DFT results

Crystal & Symmetry & System & expt. & Functional & Remark & Result \\
\hline
CaSi$_7$N$_{10}$ & Pc, monoclinic & - & - & r²SCAN & - & electron effective mass along b 0.52 m₀; electron mass 7° off the a-axis 0.58 m₀; effective electron mass at 7° to the ab-plane normal 0.67 m₀ \\
Ac$_4$Si$_2$Cl$_3$ & P-3m1, trigonal & - & - & r2SCAN+rVV10 & - & density of states at the Fermi energy including spin-orbit interaction 0.26 per eV per atom \\
ZrNiCuTe$_3$ & C2/m, monoclinic & - & - & r²SCAN & - & d$_{NN}$(Ni–Te) 2.56 angstrom; d$_{NN}$(Cu–Te) 2.57 angstrom; d$_{NN}$(Zr–Te) 2.78 angstrom \\
Fe$_2$ZnCl$_8$ & C2/m, monoclinic & - & - & r2SCAN + spin-orbit coupling & - & magneto-crystalline anisotropy energy density K$_{MCA}$ 0.086 MJ/m³; magnetocrystalline anisotropy energy 0.075 meV per magnetic atom \\
Ir$_{12}$Mn$_3$Cr & P4/mmm, tetragonal & - & - & r²SCAN & - & calculated SOC-corrected band gap 0.00 eV \\
CsKAuP & Ama2 & on the lattice of RbKAuP & - & DD-r2SCANH+SOC & - & calculated E$_{gap}$ 1.90 eV \\
C$_4$H$_8$BF$_4$LiO & P2$_1$/c, monoclinic & - & - & r2SCAN+rVV10 shifted to the HSE06 gap & - & direct optical absorption onset E$_{onset}$ at 1 μm⁻¹ 8.10 eV; calculated optical absorption onset relative to E$_g$ 0.54 eV; direct optical absorption onset E$_{onset}$ at 10 μm⁻¹ 9.82 eV; direct absorption coefficient at 589 nm 0.00 per μm; ideal solar cell efficiency for a 0.5 μm thick absorber with direct absorption only 0.0 % \\
Ti$_2$Ce$_2$O$_7$ & Fd-3m, cubic & - & - & r2SCAN+U shifted to the HSE06 gap & - & refractive index in the long-wavelength limit 2.21; electronic dielectric constant 4.90; refractive index at a wavelength of 589 nm 2.33; direct optical absorption onset E$_{onset}$ at 1 μm⁻¹ 2.43 eV; calculated optical absorption onset relative to E$_g$ 0.16 eV; direct optical absorption onset E$_{onset}$ at 10 μm⁻¹ 2.78 eV \\
Ag$_5$Fe$_4$ & I4/mmm, tetragonal & - & - & r²SCAN & - & net magnetization 1.28 Bohr magnetons per atom \\
AlBa$_3$O$_4$ & Pnma, orthorhombic & for T = 300 K & - & r²SCAN & - & κ$_L$ along a in a single 100 nm grain 1.2 W/mK; κ$_L$ ∥ b (within one 100 nm grain) 1.3 W/mK; κ$_L$ along c in a single 100 nm grain 1.1 W/mK \\
Mg$_3$BN$_3$ & P6$_3$/m, hexagonal & (0001) face, 6.7-Å-thick slab & - & WC & doubtful: it includes the strain energy of another functional's geometry & surface energy σ 0.74 J m⁻² \\
gamma-P3N5 & Imm2 & at 16 GPa & P3N5 (amorphous): optical gap 5.1 eV (film, approximate value) & PBE0-1/3 & - & calculated E$_{gap}$ 5.76 eV \\
β-Ga$_2$O$_3$ & C2/m, monoclinic & $\mathrm{In_{Ga}}$-$\mathrm{V_{Ga}}$ & - & HSE & In_Ga–v_Ga can rearrange into a lower defect; another spin is within 0.1 eV & total spin moment for q = 0 3 Bohr magnetons \\
Cu$_2$MgY$_2$ & P4/mbm, tetragonal & - & - & r²SCAN & - & Y phonon band center 116 cm^-1; Mg phonon band center 191 cm^-1; Cu phonon band center 121 cm^-1 \\
AlGaN$_2$(110) [wurtzite (10-10)]/Ca$_4$P$_2$O(110) & - & - & - & r2SCAN+rVV10 with HSE06 band edges & - & valence-band edge of AlGaN$_2$ above that of Ca$_4$P$_2$O -2.52 eV; conduction-band edge of AlGaN$_2$ above that of Ca$_4$P$_2$O -0.16 eV \\
Cu$_4$Pt$_5$Mo & P4/mmm, tetragonal & - & - & GGA-PBEsol & - & incompressibility 236 GPa \\
Mo(111) contact to α-In$_2$Se$_3$ monolayer (octahedral In down) & - & - & - & r2SCAN+rVV10 & the sheet didn't stay whole & work per unit area to rigidly separate the interface 5.11 J m⁻²; interface distance d 1.35 angstrom; contact work function 4.13 eV; E$_{vac}$(with sheet) − E$_{vac}$(without sheet) 0.294 eV \\
zinc-blende AlAs & F-43m & +0.75% biaxial strain in the (110) plane & unstrained AlAs (F-43m): volume 22.67 Å³/atom (diffraction) & rSCAN & - & atomic volume 23.1 Å3/atom \\
BaMn$_2$CmO$_6$ & P4/mmm, tetragonal & - & - & r2SCAN+U & - & density of states at the Fermi energy including spin-orbit interaction 0.09 per eV per atom \\
Pd$_4$Pt$_3$Hf & C2/m, monoclinic & - & - & GGA-PBEsol & doubtful: it relaxed to a cell whose proportions differ from the given one's by over 8% & density of states N(E) averaged over approximately E$_F$ ± 0.4 eV 0.848 states/eV per atom \\
Zn$_2$CdMg$_2$S$_5$ & I-4m2, tetragonal & - & - & GGA-PBEsol & - & unit-cell edge length a 3.928 angstrom; lattice parameter c 28.00 angstrom; volumetric mass density 3.476 g/cm³; mean nearest-neighbor separation 2.395 angstrom \\
Cu$_2$O & I4$_1$/amd, tetragonal & for T = 300 K & - & r²SCAN & - & cubic anharmonicity of the forces at classical thermal amplitudes as a percentage of the harmonic term 23; percent of heat-carrying phonon scattering due to four-phonon processes 26; coherence contribution to lattice thermal conductivity in percent 13 \\
CuSiF$_6$·4H$_2$O & P2$_1$/c, monoclinic & (111) face, F-terminated, with 2 H beneath, from the bulk band edges & - & r2SCAN+rVV10 & - & surface electron affinity (EA) 5.03 eV \\
double perovskite NbInCa$_2$O$_6$ & - & (010) face, O-terminated, with O beneath, from the bulk band edges & - & r²SCAN & - & surface ionisation energy 7.36 eV \\
Dy2Pd2Cd & P4/mbm & - & - & r²SCAN & - & C$_{abs}$/V of a small sphere in water (400–700 nm) 22 μm²/μm³; C$_{abs}$/V of a small sphere in water (700–1350 nm) 5.7 μm²/μm³ \\
In$_5$Ba & P6/mmm, hexagonal & - & - & r²SCAN & - & reflectivity (450 nm) 73 %; reflectivity (550 nm) 75 %; reflectivity (633 nm) 74 %; reflectivity (650 nm) 75 % \\
TiAuZn & P-62m & - & - & r²SCAN & - & density of states at the Fermi energy including spin-orbit interaction 0.34 per eV per atom \\
C$_{20}$H$_{34}$N$_2$NiO$_4$P$_2$S$_4$ & P-1, triclinic & - & - & r2SCAN+rVV10 & - & Ni quadrupolar coupling constant C$_Q$ (absolute value) 14.0 MHz; highest zero-field quadrupole resonance frequency of the Ni nuclei 7.14 MHz; phosphorus electric field gradient (V$_{zz}$) -3.36 ×10²¹ V/m²; asymmetry parameter η of the P EFG tensor 0.40 \\
As in place of Ge or Si at the interface of Ti5Si3(0001) on Si0.5Ge0.5(111) & - & 1.88×10¹⁴ per cm² & - & HSE & another sort of site lies lower; the contact is strongly strained; an idealized interface; the same calculation in r2SCAN failed its lab check & energy for Ge-site substitution in the Si$_{0.5}$Ge$_{0.5}$ interior with respect to the main interfacial site 1.45 eV; E$_{rel}$ (replacing Ge, Si$_{0.5}$Ge$_{0.5}$ atomic layer 3, ref. main interface site) 0.71 eV; substitutional impurity energy on the silicon site in the second atomic plane of Ti$_5$Si$_3$, referenced to the principal interface site 0.00 eV; energy for Si-site substitution in the Ti$_5$Si$_3$ interior with respect to the main interfacial site 0.25 eV \\
SnB$_5$O$_7$F$_3$ & Cmc2$_1$, orthorhombic & (010) face, terminated by 2 F, with F beneath, from the bulk band edges & - & r²SCAN & - & surface ionisation energy 7.95 eV \\
a-In$_2$O$_3$-SiO$_2$-SnO$_2$-ZnO (molar ratio 38.9:34.7:15.3:11.1) & - & - & - & r2SCAN+rVV10 & a learned potential made the glass & clamped-ion relative permittivity 3.72; static permittivity ε$_s$ 12.1 \\
Ge & - & $\mathrm{H_{i}}$ & - & HSE & - & total spin moment for q = +1 0 Bohr magnetons; total spin moment for q = -1 0 Bohr magnetons \\